Calculated properties

Ba₂CuTeO₆ (I4/mmm) by r2SCAN → mean atomic volume 14 Å³ per atom [measured: Ba2CuTeO6 (I4/m): volume 13.50 Å³/atom (diffraction)]
Sr3EuCl8 (I4/mmm) by r2SCAN+rVV10 → mean atoms-in-molecules (AIM) charge on Sr 1.65 e, mean atoms-in-molecules (AIM) charge on Eu 1.61 e, mean atoms-in-molecules (AIM) charge on Cl -0.82 e
hexagonal TaS₂ (0001)/hexagonal MoN (10-10) junction, fit 2 by r2SCAN+rVV10 → work of separation 1.29 J m-2, shortest nearest-neighbor distance across the interface 2.45 Å, work function of TaS₂ minus that of MoN 1.74 eV
SrHfSi₃O₉ (P-6c2) by r2SCAN → 11 component of the elastic stiffness tensor in Voigt notation 175 GPa, 12 component of the elastic stiffness tensor in Voigt notation 65.4 GPa, 13 component of the elastic stiffness tensor in Voigt notation 84.4 GPa, 33 component of the elastic stiffness tensor in Voigt notation 214 GPa, 44 component of the elastic stiffness tensor in Voigt notation 53.9 GPa
Sr₂Cu₃Ga (Fmmm) by r2SCAN → ħω_p (intraband, unscreened) 3.93 eV, lowest principal unscreened plasma frequency 2.13 eV, first (lowest) plasmon energy 6.36 eV, −ε′/ε″ (633 nm) 1.4, solar absorptance α_s (opaque) 33 %, T_vis of a 10 nm film 45 %
Ta₅Mn₄Ru (P4/mmm) by r2SCAN → 11 component of the elastic stiffness tensor in Voigt notation 490 GPa, 12 component of the elastic stiffness tensor in Voigt notation 141 GPa, 13 component of the elastic stiffness tensor in Voigt notation 145 GPa, 33 component of the elastic stiffness tensor in Voigt notation 493 GPa, 44 component of the elastic stiffness tensor in Voigt notation 101 GPa, 66 component of the elastic stiffness tensor in Voigt notation 104 GPa
TlCu3S2 (C2/m) by the RPA on formation and cohesion (on r2SCAN's orbitals) → cohesive energy E_coh from ACFDT-RPA 3.24 eV atom⁻¹, RPA formation energy -0.33 eV atom⁻¹ [measured: formation enthalpy -0.2519 eV/atom (298 K, EMF)]
Bi₄Te₅S (Cm) by r2SCAN+rVV10 → ρ 7.44 g/cm^3, energy relative to the most stable decomposition products 28 meV per atom, E_coh per atom 2.85 eV atom⁻¹
ScHfPtPd (F-43m) by PBEsol+DMFT → long-time d-shell moment in the paramagnet (maximum over sites) 0.012 Bohr magnetons, maximum equal-time d-shell moment 0.771 Bohr magnetons, quasiparticle mass renormalisation 1.005
In2PoSe2 (I41md) by r2SCAN shifted to the HSE06 gap with spin–orbit coupling → calculated absorption onset relative to the band gap 0.08 eV, direct-transition absorption onset at α = 10 × 10⁴ cm⁻¹ 2.41 eV, α at 589 nm (direct transitions only) 4.3 per μm, ideal solar conversion efficiency of a 0.5 micron thick PV cell without phonon-assisted absorption 28.8 %
Ba₃Mo₂O₉ (R-3c), neutral Mo vacancy defect, Mo-rich conditions by r2SCAN → ΔM_tot 0.0 Bohr magnetons
Cd₄Mg₃S₆Se (R3m) by PET-MAD-S 1.6 (machine-learned potential) → formation energy from the elements -1.2 eV atom⁻¹
amorphous Ga47In29Sn24 oxide by r2SCAN+rVV10 (remark: a learned potential made the glass) → average BEC of Ga 3.04 e, average BEC of In 3.28 e, average BEC of O -2.07 e, average BEC of Sn 4.03 e
amorphous Ti62Hf24Lu14 oxide by r2SCAN+rVV10 (remark: a learned potential made the glass) → harmonic heat capacity at 500 K 0.506 J/(g K), harmonic heat capacity at 600 K 0.525 J/(g K)
LiCrTe₂ (P-3m1), 120° spiral magnetic order by HSE06 → calculated band gap E_g 0.5 eV
RbCmSe₂ (R-3m) by r2SCAN+rVV10 → nearest-neighbour distance d(Cm–Se) 2.94 Å, shortest Rb–Se distance 3.42 Å